Calculated properties

According to r²SCAN+U+rVV10 shifted to the HSE06 gap, CuFeBr2Cl2 (C2) has a computed absorption onset energy minus bandgap of 0.10 eV, an energy at which direct absorption first reaches 10 per micrometre of 2.14 eV, a direct optical absorption coefficient α at λ = 589 nm of 0.00 per μm and a limiting efficiency of a 0.5-micrometre-thick solar cell based on the direct absorption spectrum of 18.4 %.
At the r²SCAN+rVV10 shifted to the HSE06 gap level, NaUSn2S6 (R3) shows a refractive index for 589 nm light polarised normal to the c axis of 3.14 and a refractive index n in the crystallographic c direction at λ = 589 nm of 3.06.
At the DFT (r2SCAN) level, La2Rh2Ir3B4 (lanthanum rhodium iridium boride) (Fmmm) shows a density of states at the Fermi energy of 0.27 per eV per atom.
According to DFT (r2SCAN), CaLaAl3O7 (calcium lanthanum aluminum oxide) (P2_1) has an incompressibility of 119 GPa.
According to hybrid DFT (HSE06), tusionite (MnSn(BO3)2) has a computed E_g of 4.14 eV.
At the hybrid DFT (HSE06) level, a (100)-oriented surface of Sc4Ru3Fe intermetallic (I4/mmm) (thickness t = 8.9 Å) shows a net spin moment of 0.49 μB per atom.
At the hybrid DFT (HSE06) level, Cs2ReBr5F (I4mm) shows a computed direct gap E_g^dir of 2.89 eV.
Experiment gives MoTe2 (P63/mmc) at ambient pressure a thermal conductivity of 19 W/(m K) (single crystal, in the basal plane, 300 K, beam-offset TDTR) and a thermal conductivity of 2.5 W/(m K) (single crystal, along c, 300 K, TDTR). At the r²SCAN+rVV10 level, 2H-molybdenum ditelluride (at 3 GPa) shows a lowest q = 0 optical phonon frequency ν_opt (minus sign if imaginary) of 32.80 cm⁻¹, a mean κ_lat (T = 300 K) of 19.39 W/mK, a lattice thermal conductivity perpendicular to the c axis at 300 K of 26.03 W/mK, a c-axis lattice thermal conductivity at 300 K of 6.115 W/mK and a mean κ_lat of the monoisotopic crystal at T = 300 K of 20.97 W/mK.
At the DFT (r2SCAN) level, CaPd4As3 (calcium palladium arsenide) (P4/mmm) shows an intensity reflection coefficient at 450 nm of 37 %, an intensity reflection coefficient at 550 nm of 43 %, an intensity reflection coefficient at 633 nm of 43 % and an intensity reflection coefficient at 650 nm of 44 %.
At the OFR2 level, PdAuBi2 intermetallic (P-3m1) (at 2 GPa) shows an average DOS within approximately ±0.2 eV of the Fermi level of 0.428 states/eV per atom and an avg. Fermi velocity v_F of 7.436 10⁵ m/s.
According to DFT (r2SCAN), YRuIn4 intermetallic (Pmma) has a bandwidth of hyperbolic dispersion of 0.00 eV and an interband ε_2 averaged over 800–2500 nm of 27.
At the DFT (r2SCAN) level, V5W5Mo2 intermetallic (C2/m) shows a free-carrier plasma frequency of 6.00 eV, a √⟨v_F²⟩ of 5.73 ×10⁵ m/s, a resistivity–mean free path product (ρλ) of 8.42 ×10⁻¹⁶ Ω m², a lowest Drude plasma frequency of 5.70 eV, a Drude plasma energy (maximum over directions) of 6.18 eV and a resistivity scaling figure of merit ρλ for the best axis of 7.89 ×10⁻¹⁶ Ω m².
According to r²SCAN+D3(BJ), C4H5NO3 (P2_12_12_1) (at 3 GPa) (remark: doubtful) has a CBM effective mass of 5.22 m0.
According to DFT (r2SCAN), BaCdH2O2F2 (Pm) has a formation energy per atom of -2.17 eV per atom.
At the DFT (r2SCAN) level, PuRhHg intermetallic (Cmcm) shows a Pu spin moment magnitude (with SOC) of 4.39 Bohr magnetons and a Rh spin moment magnitude (with SOC) of 0.18 Bohr magnetons.
As measured, Fe0.25Co0.25Ni0.25Pd0.25 (alloy, Fm-3m) has a saturation moment per atom of 1.478 μB (magnetization isotherm at 50 K). According to WC, CoFePdNi (P2/m) has a net spin moment of 1.39 μB per atom.